DFT results

Formula	Space group	Case	Theory	Remark	Result	experimental value
BaSn₂IF₅	Pmma	-	r2SCAN meta-GGA	-	Sn–F nearest-neighbor distance 2.08 angstrom; Ba–F nearest-neighbor distance 2.67 angstrom; I–F nearest-neighbor distance 3.61 angstrom	-
La2O2Te	I4/mmm	+0.75% uniaxial strain along [110]	r2SCAN meta-GGA	-	lowest ω_opt(Γ) (< 0 if imaginary) 69.75 cm-1; mean phonon thermal conductivity κph at a temperature of 300 K 8.081 W m⁻¹ K⁻¹; basal-plane (⊥ c) lattice thermal conductivity at T = 300 K 10.01 W m⁻¹ K⁻¹; κL along the c axis at 300 K 4.232 W m⁻¹ K⁻¹; lattice thermal conductivity (κxx + κyy + κzz)/3 at 300 K with one isotope per element 8.290 W m⁻¹ K⁻¹	-
Sr₅PtAg intermetallic	P2₁/m	-	r2SCAN meta-GGA	-	formation energy from the elements -0.36 eV per atom	-
Ag₄HfTe₄ (silver hafnium telluride)	I4̄2m	conduction-band electrons	HSE06+SOC	-	absolute Seebeck coefficient S(T = 300 K) at doping level N = 1e+18 cm⁻³ -590 μV/K; absolute Seebeck coefficient S(T = 300 K) at doping level N = 1e+19 cm⁻³ -393 μV/K; absolute Seebeck coefficient S(T = 300 K) at doping level N = 1e+20 cm⁻³ -204 μV/K; absolute Seebeck coefficient S(T = 300 K) at doping level N = 1e+21 cm⁻³ -48 μV/K	-
(OF₂)(SF₆)	P1̄	-	r2SCAN+rVV10	-	magnetization M 0.00 μB/atom	-
TlBe₂F₅ (thallium beryllium fluoride)	C2/c	-	r2SCAN meta-GGA	-	me* at 2° from c 0.56 m_0; effective electron mass m*e (⊥ to that direction) 0.88 m_0	-
Sr₂ScTaS₆ (strontium scandium tantalum sulfide)	P2₁/c	-	r2SCAN shifted to the HSE06 gap	-	refractive index at 589 nm nearly normal to the bc plane 3.84; RI at 589 nm (6° from the c axis) 3.92; RI at 589 nm (along b) 3.98	-
Au₃Ag intermetallic	P6₃/mmc	(0001) face, 7.2 Å thick	HSE06 hybrid DFT	doubtful: it includes the strain energy of another functional's geometry	γ_surf 0.76 J/m^2	-
CoNiGa₂ intermetallic	P4/mmm	-	DFT-LDA	-	cell volume per atom 11.4 Å^3/atom	-
V3MoB4	Pmm2	-	r2SCAN meta-GGA	-	average V Bader charge 1.12 e; average Mo Bader charge 0.60 e; average B Bader charge -0.99 e	-
Li3Cr2UTe6	C2/m	-	r2SCAN+rVV10	-	resistivity–mean free path product along the worst axis 328 ×10⁻¹⁶ Ω m²; spin polarization P of the electric current 100 %	-
defect chalcopyrite HgIn₂Se₄	-	-	HSE06@PBE	-	calculated E_gap 1.30 eV	band gap = 1.58 eV (experimental column of Table 2)